Crystal; Space group; experiment; Method; Volume per atom [A^3/atom]
Li2O; Fm-3m; volume 8.22 Å³/atom (diffraction); PBE0; 7.9
InAlSbAs; Pmm2; -; PBE; 29.7
Ti2W4Tc; I4/mmm; -; r²SCAN; 15.6
Ca₂PF; R-3m; -; r²SCAN; 20.9
SbOF; P2₁/c; SbOF (Pnma): volume 16.62 Å³/atom (diffraction); r²SCAN+D4; 16.1
AgYS₂; I4₁md; -; PBE; 22.3
HoAl₃C₃; P6₃/mmc; -; PBE; 12.6
In₂ZrCl₆; P-31m; -; r²SCAN+rVV10; 31.8
Sr4SeS3; Pm-3m; -; PBEsol; 27.5
ThTiF8; P4/nbm; -; r²SCAN+rVV10; 14.3
Ni₂Cr₂S₅; C2/m; -; r²SCAN; 16.2
AgInTe₂ chalcopyrite; -; volume 33.02 Å³/atom (diffraction); PBEsol; 33.0